With r2SCAN+rVV10, we obtain for Ca₃AsBr₃ in Pm3̄m a B0 of 40 GPa.
Calculations on MnGe in P6/mmm with r2SCAN yield a B0 of 127 GPa. As measured, MnGe (cubic B20, P213) has a bulk modulus of 106 GPa (powder, neutron diffraction under pressure).
Calculations on Mg₄Pt₂PdIn in R3̄m with PET-OMat-S (machine-learned potential) yield a B0 of 89 GPa.
With PET-OMat-S (machine-learned potential), we obtain for Hf₅AgIn₄ in P4/mmm a B0 of 98 GPa.